{"compound": "La2Ir3PtGa4", "space_group": "#115", "method": "DFT (r2SCAN)", "wavelength of the reflectance dip [nm]": 610, "reflectivity at the dip [%]": 48}
{"compound": "AcThTe6", "space_group": "#38", "method": "r2SCAN+rVV10", "V_zz at the Ac nucleus [×10²¹ V/m²]": 0.67, "EFG asymmetry parameter η at the Ac site": 0.69, "V_zz at the Th nucleus [×10²¹ V/m²]": -13.7, "EFG asymmetry parameter η at the Th site": 0.01, "unsigned quadrupole coupling constant (QCC) of Th [MHz]": 1027, "highest nuclear quadrupole resonance frequency of thorium [MHz]": 308}
{"compound": "VMoFe2As4", "space_group": "#6", "method": "PET-OMat-S (machine-learned potential)", "shear modulus (VRH average) [GPa]": 64.95, "Young's modulus (Voigt–Reuss–Hill average) [GPa]": 166.7, "Voigt-Reuss-Hill Poisson ratio ν_VRH": 0.283, "longitudinal sound velocity v_l (polycrystalline) [km s⁻¹]": 5.298, "isotropic aggregate V_S [km s⁻¹]": 2.913, "Debye temperature from elastic wave velocities [K]": 390.8}
{"compound": "Pb3CGe2", "space_group": "#44", "system": "pressurized to 6 GPa", "method": "PET-OMAD-S (machine-learned potential)", "volume [A^3/atom]": 24.2}
{"compound": "ScNiRuIn", "space_group": "#47", "method": "DFT (r2SCAN)", "remark": "metallic, and in good metals electrons carry most of the heat", "B/G": 2.07, "v_l [km s⁻¹]": 5.41, "transverse elastic wave velocity v_t [km s⁻¹]": 2.93, "Debye velocity [km s⁻¹]": 3.27, "Debye temperature θ_D [K]": 389, "theoretical minimum κ_L [W/mK]": 1.0}
{"compound": "Ba3Ag4In7", "space_group": "#12", "method": "DFT (r2SCAN)", "5p orbital population per In atom (occupied states)": 2.4, "centre of gravity of the occupied In 5p states with respect to the Fermi energy [eV]": -2.40}
{"compound": "tetragonal Mo5Si3(101) on an orthorhombic BiVO4(010) substrate", "method": "r2SCAN+rVV10", "minimum atom–atom distance between film and substrate [angstrom]": 2.00, "interface dipole Δ [eV]": -0.522}
{"compound": "NbMn4Pt15", "space_group": "#123", "method": "DFT (r2SCAN)", "magnetization [T]": 0.73, "DOS spin polarization at E_F [%]": 18}
{"compound": "Sr2TiGeO6", "space_group": "Fm-3m", "method": "HISS", "remark": "without LO-TO splitting", "highest phonon wavenumber at q = 0 (without LO–TO splitting) [cm⁻¹]": 878}
{"compound": "NbMoRh6", "space_group": "P-6m2", "method": "DFT (r2SCAN)", "C11 [GPa]": 484, "C12 [GPa]": 179, "C13 [GPa]": 176, "C33 [GPa]": 541, "C44 [GPa]": 122}
{"compound": "RbCuFe2Cl8", "space_group": "C2/m", "method": "hybrid DFT (HSE06)", "computed minimum direct band gap [eV]": 1.82}
{"compound": "Ba5SnS6", "space_group": "#12", "method": "r2SCAN+rVV10", "m_h* (35° from c) [m0]": 1.0, "hole effective mass m_h* at 35° from the (100) normal [m0]": 4.2, "m*_h,b [m0]": 29}
{"compound": "Sr3(PO4)2", "space_group": "P21/c", "method": "hybrid DFT (HSE06)", "computed band gap E_g [eV]": 6.10}
{"compound": "Pr2Mo2C3", "space_group": "P21/c", "method": "DFT (r2SCAN)", "Im ε_inter at ħω = 0.5 eV": 48, "Im ε_inter at ħω = 0.75 eV": 34, "Im ε_inter at ħω = 1 eV": 29, "Im ε_inter at ħω = 1.25 eV": 22, "Im ε_inter at ħω = 1.5 eV": 20, "Im ε_inter at ħω = 2 eV": 16}
{"compound": "Sr2Ir3Sn", "space_group": "#166", "method": "DFT (r2SCAN)", "bare intraband plasma frequency ħω_p [eV]": 3.59, "lowest unscreened intraband plasma energy over electric-field directions [eV]": 3.36, "lowest plasmon excitation energy [eV]": 12.60, "−ε′/ε″ (633 nm)": 0.70, "percentage of solar radiation absorbed by an opaque slab [%]": 35, "luminous transmittance T_lum for a 10 nm thin film [%]": 29}
{"compound": "Fe3Si", "space_group": "P63/mmc", "method": "DFT (r2SCAN)", "magnetization [T]": 1.82, "DOS spin polarization at E_F [%]": -17, "expt.": "Fe3Si (Fm-3m): saturation magnetisation 1.24 T"}
{"compound": "Ca3GaN", "space_group": "Pm-3m", "method": "SevenNet-l3i5 (machine-learned potential)", "longitudinal sound velocity v_l (polycrystalline) [km s⁻¹]": 5.838, "isotropic aggregate V_S [km s⁻¹]": 3.441, "Debye temperature from elastic wave velocities [K]": 398.4}
{"compound": "Ti2Rh2Zn3", "space_group": "C2/m", "method": "DFT (r2SCAN)", "K_0 [GPa]": 132}
{"compound": "Sn3PtO8", "space_group": "#71", "method": "DFT-PBEsol", "longitudinal sound velocity v_l (polycrystalline) [km s⁻¹]": 6.345, "isotropic aggregate V_S [km s⁻¹]": 3.259, "Debye temperature from elastic wave velocities [K]": 476.5}
{"compound": "γ-Y2Si2O7", "system": "hydrogen interstitial", "method": "hybrid DFT (HSE06)", "ε(+1/−1) − E_v [eV]": 4.33, "E_c − ε(+1/−1) [eV]": 2.40}
{"compound": "Fe2Ni", "space_group": "#62", "method": "DFT (r2SCAN)", "log-log slope of magnetic moment versus volume": 0.49, "bulk modulus (K) [GPa]": 185, "expt.": "Fe2Ni (alloy, Fm-3m): bulk modulus 101.6 GPa (298 K, adiabatic)"}
{"compound": "K2HgPo2", "space_group": "#72", "method": "r2SCAN+rVV10", "NN Hg–Po separation [angstrom]": 2.97, "NN K–Hg separation [angstrom]": 3.52}
{"compound": "Ag5AsSe4", "space_group": "#1", "method": "HSE06 + spin-orbit coupling", "intrinsic electrical conductivity in the most conductive direction divided by the relaxation time at 900 K [×10¹⁸ per Ω m s]": 0.00082, "second-largest eigenvalue of the σ/τ tensor at zero doping and 900 K [×10¹⁸ per Ω m s]": 0.00057, "relaxation-time-normalized conductivity at 900 K (undoped, third-highest principal value) [×10¹⁸ per Ω m s]": 0.00043}
{"compound": "CsTmCdTe3", "space_group": "#63", "method": "r2SCAN+rVV10", "5p orbital population per Cs atom (occupied states)": 6.0, "mean energy of the filled cesium 5p states measured from the valence band edge [eV]": -8.61, "5d orbital population per Tm atom (occupied states)": 1.9, "4d orbital population per Cd atom (occupied states)": 10, "mean energy of the filled cadmium 4d states measured from the valence band edge [eV]": -8.59, "5s orbital population per Te atom (occupied states)": 1.8}